Computed values

## 2H-SnS2 [P-3m1], -1.6% biaxial strain in the (10-10) plane
r2SCAN+D3(BJ) results
remark: without LO-TO splitting
highest phonon wavenumber at q = 0 (without LO–TO splitting): 349 1/cm
lab value: unstrained SnS2 (P-3m1): highest zone-centre phonon 339 cm⁻¹ (single crystal, room-temperature far-infrared reflectivity)

## double perovskite IrCaSr2O6
DFT-r2SCAN results
remark: without LO-TO splitting
highest phonon wavenumber at q = 0 (without LO–TO splitting): 750 1/cm

## AlFe2Zr2 [Immm], +1.5% uniaxial strain along [100]
SevenNet-l3i5 (machine-learned potential) results
remark: without LO-TO splitting
highest phonon wavenumber at q = 0 (without LO–TO splitting): 296 1/cm

## MgCu2PbTe4 [I-42m]
DFT-r2SCAN results
remark: without LO-TO splitting
highest phonon wavenumber at q = 0 (without LO–TO splitting): 272 1/cm

## ZnPtRhTa [I-4m2]
DFT-PBEsol results
remark: without LO-TO splitting
highest phonon wavenumber at q = 0 (without LO–TO splitting): 203 1/cm

## HfMg2GeSe6 [R3]
PET-OMAD-S (machine-learned potential) results
remark: without LO-TO splitting
highest phonon wavenumber at q = 0 (without LO–TO splitting): 241 1/cm

## RuAgSr2O6 [R3]
DFT-r2SCAN results
remark: without LO-TO splitting
highest phonon wavenumber at q = 0 (without LO–TO splitting): 598 1/cm

## Ca3B2O6 [Pnnm]
DFT-r2SCAN results
remark: without LO-TO splitting
highest phonon wavenumber at q = 0 (without LO–TO splitting): 1278 1/cm

## HfGe2 [P6222]
DFT-r2SCAN results
remark: without LO-TO splitting
highest phonon wavenumber at q = 0 (without LO–TO splitting): 221 1/cm

## NiBiSr2O6 [I4/m]
PBEsol+U results
remark: without LO-TO splitting
highest phonon wavenumber at q = 0 (without LO–TO splitting): 582 1/cm

## FePS3 [C2/m]
vdW-DF-cx results
remark: without LO-TO splitting
highest phonon wavenumber at q = 0 (without LO–TO splitting): 508 1/cm
lab value: highest zone-centre phonon 580 cm⁻¹ (at room temperature, by Raman scattering, on a single crystal)

## CdMgSSe [P3m1], at 3 GPa
DFT-r2SCAN results
remark: without LO-TO splitting
highest phonon wavenumber at q = 0 (without LO–TO splitting): 350 1/cm

## Na2Si2S5 [Cmcm]
DFT-r2SCAN results
remark: without LO-TO splitting
highest phonon wavenumber at q = 0 (without LO–TO splitting): 620 1/cm

## Lu3NbO7 [Pnma], on the lattice of La3NbO7
DFT-r2SCAN results
remark: without LO-TO splitting
highest phonon wavenumber at q = 0 (without LO–TO splitting): 855 1/cm

## TaNb3P4O4 [Cm]
DFT-r2SCAN results
remark: without LO-TO splitting
highest phonon wavenumber at q = 0 (without LO–TO splitting): 760 1/cm

## B4NAs3 [Amm2]
DFT-PBEsol results
remark: without LO-TO splitting
highest phonon wavenumber at q = 0 (without LO–TO splitting): 840 1/cm

## NiAgF3 [R-3c]
r2SCAN+U results
remark: without LO-TO splitting
highest phonon wavenumber at q = 0 (without LO–TO splitting): 520 1/cm

## Nb2TiMo [Fm-3m]
DFT-PBEsol results
remark: without LO-TO splitting
highest phonon wavenumber at q = 0 (without LO–TO splitting): 239 1/cm

## NiRu2 [P-3m1]
SG4 results
remark: without LO-TO splitting
highest phonon wavenumber at q = 0 (without LO–TO splitting): 260 1/cm

## bodieite (Bi2SO10Te2)
DFT-r2SCAN results
remark: without LO-TO splitting
highest phonon wavenumber at q = 0 (without LO–TO splitting): 1106 1/cm

## Zn2Fe [Cmcm]
SevenNet-0 (machine-learned potential) results
remark: doubtful: it relaxed to a cell whose proportions differ from the given one's by over 8%; without LO-TO splitting
highest phonon wavenumber at q = 0 (without LO–TO splitting): 224 1/cm

## Mo3NbW [R3m]
DFT-PBEsol results
remark: without LO-TO splitting
highest phonon wavenumber at q = 0 (without LO–TO splitting): 252 1/cm

## In2Ga2AsSbP2 [Pm], at 1 GPa
DFT-HSE06 results
remark: without LO-TO splitting
highest phonon wavenumber at q = 0 (without LO–TO splitting): 366 1/cm

## PdKRbBr4 [Pmmm], +3.38% shear strain between [001] and [100]
DFT-r2SCAN results
remark: without LO-TO splitting
highest phonon wavenumber at q = 0 (without LO–TO splitting): 245 1/cm